First-principles data

[MACE-MPA-0+D3(BJ) (machine-learned potential)] In6TeSe2S3 (space group P3m1): bulk modulus = 26 GPa
[PBE0] RbCu2VS4 (space group Ama2), using the r²SCAN-relaxed structure: calculated least direct gap = 2.95 eV; vs expt.: band gap 1.45 eV (optical measurement)